formula & symmetry & case & theory & remark & result & experimental value \\
\hline
ScPt2Ag & P4/mmm & - & GGA-PBEsol & - & V/N 16 A^3/atom & - \\
orthorhombic SnSr3Se4 & Pmm2 & absolute temperature 300 K & r2SCAN+rVV10 & - & cubic force at classical thermal amplitudes (% of harmonic) 22; four-phonon share of heat-carrying phonon scattering in per cent 17; off-diagonal contribution to lattice thermal conductivity in percent 9 & - \\
monoclinic BiAs3S6 & P2_1/m & - & r2SCAN + spin-orbit coupling & The undoped crystal's own electrons and holes change the coefficient by 10 μV/K or more up to 10¹⁹ per cm³ at 900 K, and the second set's often at heavier doping and lower temperature too. Those values hang on the gap, and on giving electrons and holes the same relaxation time. r2SCAN usually makes a gap too narrow. HSE06 gives these bands a gap of 1.26 eV & σ/τ (undoped, 600 K) 0.0017 ×10¹⁸ per Ω m s; σ/τ (undoped, 900 K) 0.046 ×10¹⁸ per Ω m s & - \\
cubic FeMn7 & Fm-3m & - & r2SCAN meta-GGA & - & d ln μ/d ln V of the magnetic moment μ 0.68; B 101 GPa & - \\
orthorhombic AlRu6Si5 (0 0 1) surface & Immm & Ru2Si2 termination above Ru2AlSi & r2SCAN meta-GGA & - & vacuum work function 4.9 eV & - \\
La2Pt4Ge3P & P-4m2 & - & r2SCAN meta-GGA & - & Pt–Ge nearest-neighbor distance 2.47 Å; Pt–P nearest-neighbor distance 2.47 Å; La–Ge nearest-neighbor distance 3.25 Å & - \\
monoclinic AlLa2P3 & C2/c & - & r2SCAN meta-GGA & - & hull distance 95 meV/atom; cohesive energy (E_coh) 4.97 eV/atom; mass density 4.51 g/cc & - \\
Sc5Pt2 & Ibam & - & r2SCAN meta-GGA & - & average Sc Bader charge 1.41 e; average Pt Bader charge -3.53 e & - \\
NaBa2Cu3S5 & C2/m & - & PBE0 & - & V/N 22 A^3/atom & volume = 21.12 Å³/atom (150 K, diffraction) \\
monoclinic C2H6Zn & P2_1/c & at a pressure of 2 GPa & HSE06+BSE & - & EB of the lowest-lying direct exciton 1.242 eV; lowest dipole-allowed exciton energy 4.795 eV; n_BSE(589 nm) 1.962 & - \\
hexagonal Ti2I3Br3 & P-62m & - & r2SCAN+U+rVV10 & - & formation enthalpy -1.2 eV/atom & - \\
cubic ZnMg3S4 & P-43m & absolute temperature 600 K & r2SCAN meta-GGA & - & Λ_median of heat-carrying phonons 30 nm; median group velocity vg of the heat carriers 3.1 km/s; median phonon lifetime (heat-carrying modes) 9.7 ps & - \\
monoclinic PtErF7 & P2_1/c & - & r2SCAN meta-GGA & - & average Er Bader charge 2.42 e; average Pt Bader charge 2.11 e; average F Bader charge -0.65 e & - \\
ZnCd4Se5 & I-4 & - & r2SCAN-L & - & V/N 28 A^3/atom & - \\
orthorhombic aluminum oxychloride & Pmmn & - & r2SCAN+rVV10 & - & B 33.3 GPa & - \\
tetragonal ZnCo2Hf & P4/mmm & - & r2SCAN meta-GGA & - & V/N 13 A^3/atom & - \\
W & Im-3m & - & r2SCAN meta-GGA & - & mass density 19.19 g/cc; signed distance to the hull of all other phases (positive above) -1 meV/atom; cohesive energy (E_coh) 7.97 eV/atom; DOS at the Fermi level 0.38 per eV per atom & density = 19.3 g/cm³ (bulk), cohesive energy = 8.9 eV per atom (bcc) \\
orthorhombic Al2Au2Ba3 & Immm & - & r2SCAN meta-GGA & - & interband ε2 at 0.5 eV 45; interband ε2 at 0.75 eV 35; interband ε2 at 1 eV 31; interband ε2 at 1.25 eV 24; interband ε2 at 1.5 eV 20; interband ε2 at 2 eV 13 & - \\
tetragonal ZrAg2F6 & P4_2/mnm & - & r2SCAN meta-GGA & - & effective mass of electrons 0.63 m_e & - \\
rhombohedral Na3C2As & R-3m & - & r2SCAN meta-GGA & - & formation enthalpy -0.3 eV/atom & - \\
orthorhombic AlPd4Mn & Cmmm & - & r2SCAN meta-GGA & - & elastic stiffness C11 226 GPa; elastic stiffness C12 146 GPa; elastic stiffness C13 109 GPa; elastic stiffness C22 192 GPa; elastic stiffness C23 150 GPa; elastic stiffness C33 224 GPa & - \\
orthorhombic WTaLiN4 & Pmn2_1 & - & r2SCAN meta-GGA & - & formation enthalpy -0.8 eV/atom & - \\
orthorhombic SnZr3P & Cmcm & - & r2SCAN meta-GGA & - & Zr 4d electron count per atom (filled states) 3.1; centroid of the occupied Zr 4d PDOS (EF = 0) -2.01 eV; Sn 5s electron count per atom (filled states) 1.3; centroid of the occupied Sn 5s PDOS (EF = 0) -7.84 eV; Sn 5p electron count per atom (filled states) 3.1; centroid of the occupied Sn 5p PDOS (EF = 0) -2.49 eV & - \\
trigonal La3SbSe2 & P-3m1 & - & r2SCAN+rVV10 & - & partial DOS of La 5d states at EF per eV and La atom 0.64; partial DOS of La 4f states at EF per eV and La atom 0.14; partial DOS of Sb 5s states at EF per eV and Sb atom 0.002; partial DOS of Sb 5p states at EF per eV and Sb atom 0.082; partial DOS of Se 4p states at EF per eV and Se atom 0.054 & - \\